Computed values

crystal & space group & system & experiment & method & remark & atomic volume [Å³/atom] \\
\hline
triclinic Sc13In2 intermetallic & P-1 & - & - & r2SCAN & - & 24 \\
triclinic C3H3N3S3 & P-1 & at 2 GPa & C3H3N3S3 (P-1) at ambient pressure: volume = 13.54 Å³/atom (173 K, diffraction) & LDA & doubtful: the cell isn't fully relaxed & 11 \\
tetragonal Ba2CuSi2O7 & P-42_1m & - & volume = 15.19 Å³/atom (diffraction) & r2SCAN & - & 15 \\
LaCuAlSi2 & I4mm & - & - & rVV10 & - & 19 \\
Zr2TiNi2Pd2As4 & Pm & - & - & r2SCAN & - & 17 \\
monoclinic KSb2 (potassium antimonide) & C2/m & - & - & r²SCAN+rVV10 & - & 35 \\
Y3HfN4 & Cmmm & - & - & WC & - & 13 \\
orthorhombic Sr2MgZrS5 (strontium magnesium zirconium sulfide) & Cmc2_1 & - & - & r2SCAN & - & 24 \\
TlMgF3 & Pm-3m & - & - & r²SCAN+rVV10 & - & 13 \\
monoclinic CoAgCu2 intermetallic & P2/m & - & - & MACE-MPA-0 (machine-learned potential) & - & 13 \\
cubic PdTe2 (palladium telluride) & Pa-3 & - & PdTe2 (P-3m1): volume = 23.90 Å³/atom (113 K, diffraction) & PET-OMAD-S (machine-learned potential) & - & 24 \\
rhombohedral La2NiCdO6 (lanthanum nickel cadmium oxide) & R-3 & R-3 order with 50% unlike pairs & - & PET-MAD-S 1.6+D3(BJ) (machine-learned potential) & - & 13 \\
hexagonal ordered Hf0.5Ti0.5As0.5P0.5 & P6_3mc & - & - & HSEsol & - & 17 \\
cubic ordered GaSb0.125As0.875 & F-43m & - & - & r²SCAN+rVV10 & - & 23 \\
trigonal Mg2BeCd3Se6 (magnesium beryllium cadmium selenide) & P3m1 & - & - & PET-MAD-S 1.6 (machine-learned potential) & - & 26 \\
Ta6PdPt & Pm-3 & - & - & r2SCAN & - & 17 \\
orthorhombic KCuRhF6 (potassium copper rhodium fluoride) & Imma & - & - & r2SCAN & - & 15 \\
monoclinic BiMnTeO6 & P2_1/c & - & - & r²SCAN+U & - & 13 \\
trigonal Pb2CdBr6 (lead cadmium bromide) & P-31m & -0.5% uniaxial strain along [11-20] & - & rev-vdW-DF2 & - & 34 \\
rhombohedral BiAlSe3 (bismuth aluminum selenide) & R3m & - & - & r²SCAN+rVV10 & - & 25 \\
trigonal Na2LiRhH6 (sodium lithium rhodium hydride) & P-3m1 & - & - & r2SCAN & - & 12 \\
tetragonal ordered CdSn0.5Si0.5As2 & I-4 & - & - & HSE06 & - & 26 \\
monoclinic NbNi5 intermetallic & C2/m & - & - & r2SCAN & - & 12 \\
monoclinic CsTlTeSe4 & Cm & - & - & r2SCAN & - & 34 \\
rhombohedral LiTl2V3F12 (lithium thallium vanadium fluoride) & R-3m & - & - & r²SCAN+U & - & 15 \\
hexagonal Cs4Li2BiSb (cesium lithium bismuth antimonide) & P-6m2 & - & - & r²SCAN+rVV10 & - & 42 \\
monoclinic Bi2NiCrO6 (bismuth nickel chromium oxide) & P2_1/c & - & - & r²SCAN+U & - & 12 \\
monoclinic Ba2CaWO6 (barium calcium tungsten oxide) & C2/m & +2% uniaxial strain along [001] & unstrained Ba2CaWO6 (I4/m): volume = 14.76 Å³/atom (diffraction) & LDA & - & 14 \\
C6H2F4O2 & P21/c & at 1 GPa & - & rVV10 & - & 10 \\
orthorhombic TiPd3Au2 intermetallic & Cmmm & - & - & r2SCAN & - & 16 \\
rhombohedral Li3In2 intermetallic & R-3m & +0.5% biaxial strain in the (0001) plane & unstrained Li3In2 (R-3m): volume = 19.18 Å³/atom (diffraction) & PET-OMat-S (machine-learned potential) & - & 19 \\
tetragonal ordered Mg0.5Cd0.5Se & P-4m2 & - & - & HSE06 & - & 28 \\